Simulation summary

Cu2GaAlTe4 (space group I-4, tetragonal) was studied in r2SCAN meta-GGA, where its formation energy equals -0.39 eV per atom.
CrMn4Al3 (space group P4/mmm) was studied in r2SCAN meta-GGA, where its states at the Fermi level equals 0.54 per eV per atom.
Within r2SCAN meta-GGA, B19 WIr is found to have a superconducting gap of 0.21 meV, a gap spread of 94 %, a London penetration depth of 36 nm, a coherence length of 440 nm, a Sommerfeld coefficient with phonon enhancement of 4.2 mJ/(K² mol of formula units) and a states of both spins at Fermi level of 0.60 per eV per atom.
Within PET-OMat-S (machine-learned potential), Nb3CrC4 (space group Pm-3m) (+2% biaxial strain in the (001) plane) is found to have a lowest optical phonon at the zone centre (negative if imaginary) of 65.49 cm⁻¹.
Within r2SCAN meta-GGA, Ga3VO7 (space group R3m, rhombohedral) (at T = 300 K) is found to have a lattice thermal conductivity (a) of 4.1 W/(m K), a lattice thermal conductivity (b) of 4.1 W/(m K) and a lattice thermal conductivity (c) of 4.0 W/(m K).
NbCrGaC (space group P-6m2, hexagonal) was studied in r2SCAN meta-GGA, where its states at the Fermi level equals 0.40 per eV per atom.
The (130) surface of BaCoOS (space group Cmcm, orthorhombic) (Co-terminated, with Ba beneath) was studied in r2SCAN meta-GGA, where its surface energy equals 0.56 J/m².
The point defect Co_{Ni} in Zn2Ni3O8 (space group C2/m, monoclinic) was studied in the study of a defect (r²SCAN, along one configuration coordinate), where its room-temperature width of the acceptor's emission band equals 0.18 eV.
Within r²SCAN+U, FeAsO4 (space group P6422, hexagonal) is found to have a largest spin moment within a sphere of 3.83 μB. In the lab, FeAsO4 (P21/c) shows an ordered moment of 4.01 μB (for Fe, 4.2 K, time-of-flight neutron powder diffraction).
Within r2SCAN meta-GGA, HfAg5 (space group C2/m, monoclinic) is found to have a width of hyperbolic range of 0.00 eV and a mean interband ε2 from 800 to 2500 nm of 27.
Within mBEEF, the (11-20) surface of CsAcS2 (space group R3m, rhombohedral) (4.4 Å slab) is found to have a surface electron affinity of 1.83 eV.
Within G0W0+BSE, C6H8N2 (space group P21/c) (at 4.5 GPa) is found to have a binding energy of the lowest direct exciton of 1.905 eV and a refractive index at 589 nm with excitons of 1.853.
Within r²SCAN+rVV10, Eu3SnI8 (space group R-3m, rhombohedral) is found to have an effective density of valence states at 300 K of 6.9e+20 per cm³, a distance to the next valence band of its spin of 0.00 eV and a distance to the valence top of the other spin of 1.97 eV.
RbIr(PO4)2 (space group R-3) was studied in r2SCAN meta-GGA, where its field gradient Vzz (Rb) equals 5.27 ×10²¹ V/m², its field gradient's asymmetry (Rb) equals 0.01, its quadrupole coupling size (Rb) equals 17.0 MHz, its highest NQR line (Rb) equals 8.51 MHz, its field gradient Vzz (P) equals -5.44 ×10²¹ V/m² and its field gradient's asymmetry (P) equals 0.00.
Within PBEsol+DMFT, Zr2Ru3IrSi3 (space group Amm2, orthorhombic) is found to have a largest lasting moment of a d shell in the paramagnet of 0.139 μB, a largest instantaneous moment of a d shell of 1.480 μB and a mass enhancement of the quasiparticles of 1.102.
La5AsS4 (space group I4/mmm, tetragonal) was studied in r²SCAN+rVV10, where its density equals 5.71 g/cm³, its energy above competing phases equals 8 meV/atom, its cohesive energy equals 5.99 eV/atom and its states at Fermi level equals 0.46 per eV per atom.
BaLaCoSe4 (space group I4mm, tetragonal) was studied in r2SCAN meta-GGA, where its volume equals 25.9 Å³ per atom.
Within r2SCAN meta-GGA, Sc4RhPt5 (space group C2/m) is found to have an electrons per atom (filled shells, Sc 3d) of 1.8, a band centre from the Fermi level (filled shells, Sc 3d) of -3.16 eV, an electrons per atom (filled shells, Rh 4d) of 8.4, a band centre from the Fermi level (filled shells, Rh 4d) of -2.53 eV, an electrons per atom (filled shells, Pt 5d) of 9.0 and a band centre from the Fermi level (filled shells, Pt 5d) of -3.77 eV.
Within AM05, VRh (space group Pmma) is found to have a density of states within about 0.2 eV of the Fermi level of 1.408 states/eV per atom and a mean Fermi velocity of 2.802 10⁵ m/s.
Within SevenNet-0 (machine-learned potential), BeCdZn2S4 (space group R3m, rhombohedral) is found to have an elastic constant C44 of 22.42 GPa, a Poisson's ratio (Hill average) of 0.333, a longitudinal speed of sound in a polycrystal of 5.093 km/s, a transverse speed of sound in a polycrystal of 2.547 km/s and an elastic Debye temperature of 312.8 K.
Within r2SCAN meta-GGA, Ta4InSiC2 (space group P-6m2, hexagonal) is found to have an elastic constant (C11) of 303 GPa, an elastic constant (C12) of 116 GPa, an elastic constant (C13) of 181 GPa, an elastic constant (C33) of 310 GPa and an elastic constant (C44) of 155 GPa.
Within r²SCAN+rVV10, the ZrPtGe(100) [Pnma]/NaCl(100) [Fm-3m] interface is found to have a shortest distance across of 2.67 Å and an interface dipole of 2.06 eV.
Within PET-OMat-S (machine-learned potential), InScN2 (space group P-3m1) is found to have a formation energy of -0.84 eV per atom.
FeCr2TiO6 (space group P1) was studied in r²SCAN+U and HSE06, where its electronic permittivity equals 5.39, its ionic permittivity equals 10.2, its refractive index equals 2.32, its birefringence equals 0.061, its reflectance below the gap equals 0.158 and its electronic polarisability equals 14.4 Å³ per formula unit.
Tb3Ir2Ge3 (space group Cmcm, orthorhombic) was studied in r2SCAN meta-GGA, where its states at the Fermi level equals 0.39 per eV per atom.
ZnInGaTe2Se2 (space group P1, triclinic) was studied in r²SCAN+SOC, where its undoped Seebeck coefficient (best conducting, 900 K) equals -352 μV/K, its undoped Seebeck coefficient (second, 900 K) equals -651 μV/K and its undoped Seebeck coefficient (third, 900 K) equals -600 μV/K.
Within AMSET (on r²SCAN's bands), BiSbTe2S (space group R3m, rhombohedral) (remark: without piezoelectric scattering) is found to have a mobility of electrons in the photodiode of 527.3 cm²/(V s) and a mobility of holes in the photodiode of 167.6 cm²/(V s).
Within HSE06 hybrid DFT, ScBiIn2O6 (space group P-6m2, hexagonal) is found to have a computed band gap of 2.11 eV.
Within DSH, BaCaZnSe3 (space group Cmcm, orthorhombic) is found to have a computed band gap of 3.44 eV.
Within r2SCAN meta-GGA, Rh2ZnIn2 (space group P4/mbm) is found to have a shear modulus of 48.4 GPa, a Young's modulus of 130 GPa, a Poisson ratio of 0.35, a density of 9.67 g/cm³, a hydrostatic bulk modulus of 141 GPa and a universal anisotropy index of 0.74.
ZnPt2Ru3O12 (space group P-421m, tetragonal) was studied in r2SCAN meta-GGA, where its formation energy equals -1.00 eV per atom.
melt-quenched amorphous Si45H28N27 (ρ = 1.981 g/cm³) was studied in r²SCAN+rVV10 (remark: a learned potential made the glass; this method failed its lab check; its conductivities tend to be low), where its Allen-Feldman thermal conductivity at 300 K equals 0.579 W/(m K) and its thermal diffusivity at 300 K equals 0.351 mm²/s.